zinc blende GeSi, +1% biaxial strain in the (001) plane, other dimensions held; GW (G0W0@LDA); calculated lowest direct bandgap 1.980 eV
In2AlP2Sb (space group I-4m2); PBEsol+SOC; calculated lowest direct bandgap 0.166 eV
2H-LiNbS2; GW (G0W0@PBE); calculated lowest direct bandgap 2.049 eV
potassium sulfide (K2S) (space group Fm-3m, #225), +3% uniaxial strain along [111]; HSE06@PBE; calculated lowest direct bandgap 3.492 eV
hexagonal zinc sulfide, +2.25% uniaxial strain along [0001]; DFT-LDA; calculated lowest direct bandgap 2.066 eV; vs experiment: unstrained ZnS (2H, P63mc): band gap = 3.91 eV (2 K, gap at Gamma)
wurtzite beryllium oxide, at 6 GPa; DFT-LDA; calculated lowest direct bandgap 8.316 eV; vs experiment: BeO (wurtzite, P63mc) at ambient pressure: band gap = 10.6 eV
lanthanum oxyselenide (La2O2Se) (space group P-3m1, #164), +2.25% uniaxial strain along [0001], other dimensions held; HSE06@PBE; calculated lowest direct bandgap 3.789 eV
hexagonal diamond silicon, at 4 GPa; revPBE; calculated lowest direct bandgap 1.103 eV; vs experiment: Si (phase not stated) at ambient pressure: smallest direct gap = 3.4 eV (4.2 K, at the Γ point)
SSe3W2 (space group Cm, #8); PBE+D3(BJ); calculated lowest direct bandgap 1.299 eV
Bi2O2S (space group I4/mmm); HSE06@PBE; calculated lowest direct bandgap 2.261 eV
antifluorite lithium oxide; HSE06 hybrid DFT; calculated lowest direct bandgap 7.133 eV
cubic SrF2 (space group Fm-3m); GLLB-SC; calculated lowest direct bandgap 12.95 eV
Al2NP (space group Pmc2_1, #26); HSE03; calculated lowest direct bandgap 1.313 eV
antifluorite lithium selenide (space group Fm-3m, #225), -1% uniaxial strain along [111]; GW (G0W0@PBE); calculated lowest direct bandgap 5.082 eV
rock salt lead sulfide; B3LYP; calculated lowest direct bandgap 1.471 eV; vs experiment: smallest direct gap = 0.41 eV (rocksalt, 300 K)
AlBP2 (space group P3m1); WC; calculated lowest direct bandgap 1.223 eV